Computed values

* spinel MnSc$_2$S$_4$: DFT (r2SCAN) largest atom-resolved magnetic moment 4.22 μB, magnetization 0.00 T, energy gain of the FM state over the most stable alternative spin configuration -7 meV per magnetic atom [measured: ordered moment = 5.27 μB (cubic spinel, single crystal, for Mn, 1.38 K, single-crystal neutron diffraction refinement)]
* Tm$_{13}$In$_2$ [No. 2]: r²SCAN+rVV10 (remark: 4f moments left out; the magnetic order is undecided) largest atom-resolved magnetic moment 0.19 μB, magnetization 0.00 T, absolute value of the spin polarization at E$_F$ 0.00 %, energy gain of the FM state over the most stable alternative spin configuration -3 meV per magnetic atom
* Na$_2$CuTiO$_4$ [No. 2]: r²SCAN+U (remark: the magnetic order is undecided) largest atom-resolved magnetic moment 0.68 μB, magnetization 0.14 T, energy gain of the FM state over the most stable alternative spin configuration 0.0 meV per magnetic atom
* Ba$_4$Sc$_3$O$_{10}$ [No. 139]: DFT (r2SCAN) (remark: the magnetic order is undecided) largest atom-resolved magnetic moment 0.34 μB, magnetization 0.13 T, absolute value of the spin polarization at E$_F$ 100 %, energy gain of the FM state over the most stable alternative spin configuration 4 meV per magnetic atom
* low-temperature orthorhombic La$_2$NiO$_4$: r²SCAN+U largest atom-resolved magnetic moment 1.61 μB, magnetization 0.00 T, energy gain of the FM state over the most stable alternative spin configuration -120 meV per magnetic atom [measured: ordered moment = 1.7 μB (for Ni, roughly, by neutron diffraction)]
* ZnNiPt$_3$O$_8$ [No. 166]: r²SCAN+U largest atom-resolved magnetic moment 1.71 μB, magnetization 0.00 T, energy gain of the FM state over the most stable alternative spin configuration -9 meV per magnetic atom
* Fe$_2$Co$_2$Rh [No. 166]: DFT (r2SCAN) largest atom-resolved magnetic moment 3.08 μB, magnetization 2.06 T, absolute value of the spin polarization at E$_F$ 45 %, energy gain of the FM state over the most stable alternative spin configuration 205 meV per magnetic atom
* cubic perovskite SrCrO3 [Pm-3m]: DFT (r2SCAN) largest atom-resolved magnetic moment 1.59 μB, magnetization 0.00 T, absolute value of the spin polarization at E$_F$ 0.00 %, energy gain of the FM state over the most stable alternative spin configuration -78 meV per magnetic atom [measured: SrCrO3 (tetragonal perovskite, P4/mmm): ordered moment = 0.8 μB (for Cr, minority tetragonal phase)]
* BaCr5Fe3 [C2/m]: DFT (r2SCAN) largest atom-resolved magnetic moment 2.98 μB, magnetization 0.00 T, absolute value of the spin polarization at E$_F$ 0.00 %
* UIrGe [No. 62]: DFT (r2SCAN) largest atom-resolved magnetic moment 1.94 μB, magnetization 0.00 T, absolute value of the spin polarization at E$_F$ 0.00 %, energy gain of the FM state over the most stable alternative spin configuration -48 meV per magnetic atom [measured: ordered moment = 0.36 μB (orthorhombic TiNiSi-type, antiferromagnetic, for U, neutron diffraction)]
* Mn$_6$Ga$_2$Ge [No. 12]: DFT (r2SCAN) largest atom-resolved magnetic moment 3.63 μB, magnetization 0.00 T, absolute value of the spin polarization at E$_F$ 0.00 %, energy gain of the FM state over the most stable alternative spin configuration -113 meV per magnetic atom
* CaTiSe$_2$ [No. 13]: DFT (r2SCAN) largest atom-resolved magnetic moment 1.28 μB, absolute value of the spin polarization at E$_F$ 20 %
* Co$_4$Ge [No. 87]: DFT (r2SCAN) largest atom-resolved magnetic moment 1.84 μB, magnetization 1.42 T, absolute value of the spin polarization at E$_F$ 62 %, energy gain of the FM state over the most stable alternative spin configuration 90 meV per magnetic atom
* TcSi$_{15}$N$_{31}$F [No. 146]: DFT (r2SCAN) (remark: the magnetic order is undecided) largest atom-resolved magnetic moment 1.69 μB, magnetization 0.10 T, energy gain of the FM state over the most stable alternative spin configuration 0.0 meV per magnetic atom
* Li$_2$SnV$_3$O$_8$ [No. 9]: r²SCAN+U+rVV10 (remark: the magnetic order is undecided) largest atom-resolved magnetic moment 1.41 μB, magnetization 0.41 T, energy gain of the FM state over the most stable alternative spin configuration 0.0 meV per magnetic atom
* SrCu$_3$Ge$_4$O$_{12}$ [No. 204]: r²SCAN+U largest atom-resolved magnetic moment 0.71 μB, magnetization 0.18 T, energy gain of the FM state over the most stable alternative spin configuration 1 meV per magnetic atom
* 1T-vanadium disulfide: r²SCAN+rVV10 (remark: the magnetic order is undecided) largest atom-resolved magnetic moment 1.04 μB, magnetization 0.22 T, absolute value of the spin polarization at E$_F$ 63 %, energy gain of the FM state over the most stable alternative spin configuration 2.9 meV per magnetic atom
* Hf25Zr6FeC32 [Pm-3m]: DFT-PBEsol largest atom-resolved magnetic moment 1.95 μB, magnetization 0.00 T, absolute value of the spin polarization at E$_F$ 0.00 %, energy gain of the FM state over the most stable alternative spin configuration -28 meV per magnetic atom
* Al$_2$CrS$_4$ [No. 227]: DFT (r2SCAN) largest atom-resolved magnetic moment 3.27 μB, magnetization 0.36 T, absolute value of the spin polarization at E$_F$ 100 %, energy gain of the FM state over the most stable alternative spin configuration 30 meV per magnetic atom
* ZrV$_2$O$_6$ [No. 15]: r²SCAN+U (remark: the magnetic order is undecided) largest atom-resolved magnetic moment 0.77 μB, magnetization 0.25 T, energy gain of the FM state over the most stable alternative spin configuration 1 meV per magnetic atom
* NdTiGe [No. 129]: DFT (r2SCAN) (remark: 4f moments left out; the magnetic order is undecided) largest atom-resolved magnetic moment 0.79 μB, magnetization 0.28 T, absolute value of the spin polarization at E$_F$ 21 %, energy gain of the FM state over the most stable alternative spin configuration 0.0 meV per magnetic atom [measured: ordered moment = 2.48 μB (for Nd, at 2 K, by neutron diffraction, on a powder)]
* Mn$_5$PtAs$_2$ [No. 129]: r²SCAN+rVV10 largest atom-resolved magnetic moment 3.98 μB, magnetization 0.33 T, absolute value of the spin polarization at E$_F$ 40 %, energy gain of the FM state over the most stable alternative spin configuration -180 meV per magnetic atom
* Co$_2$GaF$_7$ [No. 20]: r²SCAN+U largest atom-resolved magnetic moment 2.64 μB, magnetization 0.00 T, energy gain of the FM state over the most stable alternative spin configuration -9 meV per magnetic atom
* Y2FeRuC2 [Pmmm]: DFT (r2SCAN) largest atom-resolved magnetic moment 1.92 μB, magnetization 0.00 T, absolute value of the spin polarization at E$_F$ 0.00 %, energy gain of the FM state over the most stable alternative spin configuration -99 meV per magnetic atom